Computed values

Within r2SCAN meta-GGA, NbLiO2 in P63/mmc, No. 194 (at a pressure of 8 GPa) is found to have an electron band mass of 1.50 m_e. Ga3MgGe in P4/nmm, No. 129 was studied in r2SCAN, for the best-conducting or the mean polarisation, where its lowest plasmon energy ħω_p (highest-conductivity or averaged polarization) equals 14.50 eV. SnBaTl2Te4 in I-42m, No. 121 was studied in r2SCAN+rVV10, where its mass density equals 6.95 g cm⁻³, its energy above the convex hull of competing phases equals 0 meV atom⁻¹ and its cohesive energy per atom equals 3.32 eV atom⁻¹. BiGaO3 in Cmcm was studied in HSE06 hybrid DFT, where its formation energy equals -1.19 eV atom⁻¹. Within HSE06@PBE, zinc-blende CdS in F-43m, No. 216 (under biaxial strain of -0.75% in the (111) plane) is found to have a calculated electronic band gap of 2.02 eV. As measured, unstrained CdS (zincblende, F-43m) has a band gap of 2.53 eV. Within DFT (PBEsol), GaAuO2 in R-3m, No. 166 is found to have a density of states N(E) averaged over approximately EF ± 0.2 eV of 0.086 states/eV per atom. Within r2SCAN+rVV10, KHSeO4 in P21/c, No. 14 is found to have a mass density of 3.03 g cm⁻³, an energy above the convex hull of competing phases of 16 meV atom⁻¹ and a cohesive energy per atom of 3.69 eV atom⁻¹. Within r2SCAN meta-GGA, Nb2ZrC3 in P-3m1, No. 164 is found to have a density of states N(E) averaged over approximately EF ± 0.2 eV of 0.292 states/eV per atom. NiCoFe2B4 in Pmm2, No. 25 ((1,1) superlattice) was studied in PW91, where its maximum local spin moment equals 0.766 Bohr magnetons. Within r2SCAN+U, gamma-LiFeO2 in I41/amd (element: Li) is found to have an average lithium binding energy Eb of 4.20 eV atom⁻¹, an average voltage for full Li extraction of 4.20 V, a volume expansion on Li insertion, relative to the empty host of 7.9 % and a decomposition energy after full lithium extraction (negative if stable) of 222 meV atom⁻¹. AlRhLi2 in Fm-3m, No. 225 was studied in r2SCAN meta-GGA, where its mass density equals 4.72 g cm⁻³, its cohesive energy per atom equals 3.29 eV atom⁻¹ and its total density of states (TDOS) at EF equals 0.309 per eV per atom. ZnNi in Cmmm, No. 65 was studied in r2SCAN meta-GGA, where its mass density equals 8.88 g cm⁻³, its cohesive energy per atom equals 3.28 eV atom⁻¹ and its total density of states (TDOS) at EF equals 0.451 per eV per atom. LiNpO4 in C2/m (no spin) was studied in r2SCAN meta-GGA, where its bulk modulus equals 69 GPa. wurtzite AlN in P63mc, No. 186 was studied in PBEsol on HSE06 bands + spin-orbit coupling, where its μh in the basal plane at room temperature equals 26.29 cm²/Vs, its c-axis μp at room temperature equals 154.5 cm²/Vs, its hole mobility parallel to the applied stress at room temperature equals 26.29 cm²/Vs and its mean transverse hole mobility μh (⊥ loading axis, T = 300 K) equals 90.40 cm²/Vs. In experiments on it, the hole mobility is 14 cm²/(V s) (298 K) and the hole mobility is 14 cm²/(V s) (wurtzite, highest value). Cs2KAlO3 in C2/m was studied in r2SCAN meta-GGA, where its mass density equals 4.33 g cm⁻³ and its cohesive energy per atom equals 4.15 eV atom⁻¹. Within PBEsol on HSE06 bands + spin-orbit coupling, B3 BeSe (under biaxial strain of -1.5% in the (001) plane) is found to have a directionally averaged electron mobility at room temperature of 672.5 cm²/Vs, an average in-plane electron mobility at room temperature (strain plane) of 572.7 cm²/Vs, an electron mobility μe normal to the strain plane at room temperature of 872.0 cm²/Vs, a 300 K hole mobility μp, avg. over crystal directions of 430.2 cm²/Vs, a ⟨μh⟩ in the strained plane (300 K) of 452.9 cm²/Vs and a μp normal to the strained plane at room temperature of 384.7 cm²/Vs. Within r2SCAN+rVV10, YTlO in P4/nmm, No. 129 is found to have a formation energy of -2.31 eV atom⁻¹. RuNiSi2 in Pmn21 was studied in DFT (PBE), where its formation energy equals -0.59 eV atom⁻¹. Within HSEsol, Ba2PCl in R-3m is found to have a calculated electronic band gap of 1.76 eV. Pb2Hf2B in P-3m1, No. 164 was studied in r2SCAN meta-GGA, where its formation energy equals -0.27 eV atom⁻¹. Within DFT (PBEsol), NiAs-type VP is found to have a bulk modulus of 187 GPa. A sheet of BiSbTe3 in P2/m (2 layers) was studied in MACE-MPA-0 (machine-learned potential) (remark: doubtful: it includes the strain energy of another functional's geometry), where its energy of cleavage equals 0.03 J/m^2. Within r2SCAN meta-GGA, scheelite-type LuAsO4 is found to have an electron band mass of 0.44 m_e. MnNbBr6 in P-31m was studied in r2SCAN+U+rVV10 (remark: the magnetic order is undecided), where its maximum magnetic moment on an individual atom equals 4.48 Bohr magnetons, its saturation magnetic polarisation Js equals 0.20 T and its E(lowest non-FM order) − E(FM) equals 0.3 meV per magnetic atom. Within r2SCAN meta-GGA, NaClO2 in C2/c, No. 15 is found to have an average volume per atom of 14.7 Å3/atom. AgTcO4 in I-42m was studied in r2SCAN+rVV10, where its average volume per atom equals 14.5 Å3/atom. When AgTcO4 (I41/a) is measured, the volume is 13.84 Å³/atom (100 K, diffraction). Within r2SCAN meta-GGA, RuMnBaH6 in Cc, No. 9 is found to have a mass density of 4.83 g cm⁻³ and a cohesive energy per atom of 3.24 eV atom⁻¹. VPb2O2F5 in P-1, No. 2 was studied in r2SCAN meta-GGA, where its maximum local spin moment equals 0.000 Bohr magnetons. Within a study of an altermagnet's splitting in HSE06 (with r2SCAN+rVV10's k-mesh correction), FeOF in Pmn21 (remark: from a coarse k-mesh) is found to have an average altermagnetic splitting ⟨ΔE⟩ from HSE06 of 0.084 eV. Within r2SCAN meta-GGA, Ag2CdI4 in I-42m is found to have a r2SCAN electronic dielectric constant of 4.50. Th2CsS6 in Immm, No. 71 was studied in r2SCAN+rVV10, where its solar absorptivity of a planar surface equals 65 %, its plasmonic quality factor −ε1/ε2 at 633 nm equals 0.00, its 633 nm reflectivity equals 28 % and its 633 nm reflectivity contrast between light polarizations equals 29 points. AuPbSiTe3 in C2/m, No. 12 was studied in HSE06 hybrid DFT, where its calculated electronic band gap equals 0.92 eV.